DFT results

Fr3AuI6 in Immm
functional: r²SCAN+rVV10
calculated band gap: 0.85 eV

NaScTe₂ in #166
functional: HSE06
calculated band gap: 1.41 eV
measured: band gap = 1.2 eV (powder, optical absorption)

In2AsSb in I-42d
functional: PBEsol+D3(BJ)
calculated band gap: 0.00 eV
measured: InAs0.50Sb0.50 (alloy, zinc blende, F-43m): band gap = 0.11 eV (film, 5 K, magneto-infrared transmission)

SrGaBrCl₂ in #11
functional: HSE06
calculated band gap: 4.24 eV

rock salt NbC in #225, +0.75% axial strain in the [111] direction
functional: PBEsol
calculated band gap: 0.00 eV
measured: unstrained NbC (NaCl type, Fm-3m): band gap = 0 eV (a metal, no gap)

Sc₄TiAs₅, (100)-oriented film, ~8 Å thick ({310} of the parent cubic lattice), outermost Sc replaced by Lu
functional: HSE12s
calculated band gap: 0.00 eV

Cs₃SbCl₂F₆ in #12
functional: HSE06
calculated band gap: 4.34 eV

La₄MgMo₂O₁₂ in #148
functional: HSE06
calculated band gap: 1.77 eV

Cu₂OsCl₆ in #148
functional: HSE06
calculated band gap: 1.05 eV

Pb₂CdSnSe₄ in #160, +1.6% axial strain along [0001] at fixed cross-section
functional: SCAN
calculated band gap: 0.59 eV

BiPS₄ in #73, geometry from r2SCAN plus rVV10 nonlocal correlation
functional: G₀W₀@r²SCAN
calculated band gap: 2.50 eV

SnSe₂ in #164
functional: HSE06
calculated band gap: 1.43 eV
measured: band gap = 1.03 eV (n-type)

Ru₂TiSi in #225
functional: r²SCANh
calculated band gap: 0.64 eV
measured: band gap = 0.24 eV (polycrystal)

Ba₂SrCaC₄O₁₂ in #6
functional: r2SCAN
calculated band gap: 5.35 eV

K4Ni(N3)6·2H2O in P-1
functional: HSE06
calculated band gap: 4.03 eV

CsPt₄Ge₃ in #123
functional: r²SCAN+rVV10
calculated band gap: 0.00 eV

Ba2Ag2Te2Se in C2/m
functional: sX-LDA
calculated band gap: 1.70 eV

CsMnP in #129
functional: HSE06
calculated band gap: 1.55 eV

NaTl2F7 in R-3m
functional: r2SCAN
calculated band gap: 2.43 eV

pyrite-type ZnSe2 in Pa-3
functional: HSE06
calculated band gap: 1.67 eV

C15H15Cl2N3O4 in P-1
functional: HSE06
calculated band gap: 4.45 eV

Sn₆Se₂Te₃S in #5
functional: PBEsol
calculated band gap: 0.00 eV

HgIn₂Se₃ in #12
functional: HSE06
calculated band gap: 1.84 eV

AsPO2F6 in P-1
functional: HSE06+D3(BJ)
calculated band gap: 7.37 eV